Simulation summary

RbK2ReO4 in I-4, at 15 GPa by DFT-PBEsol -> volume 15 Å³/atom
Cu2TeI4 in I4/m by r²SCAN+rVV10 -> volume 32 Å³/atom
B5C6N5 in No. 9 by DFT (r2SCAN) -> volume 9 Å³/atom
Ga2La in No. 227 by mBEEF -> volume 21 Å³/atom [measured: Ga2La (P6/mmm): volume = 23.71 Å³/atom (diffraction)]
TiNb11 in Cmmm by DFT (r2SCAN) -> volume 18 Å³/atom
Zn2CdMgS4 in No. 111 by PET-MAD-S 1.6+D3(BJ) (machine-learned potential) -> volume 21 Å³/atom
C2H6CsNO4S2 in No. 14 by r²SCAN+rVV10 -> volume 13 Å³/atom [measured: volume = 13.01 Å³/atom (diffraction)]
Zn3Ir6Mo2Cr in No. 65 by DFT (r2SCAN) -> volume 14 Å³/atom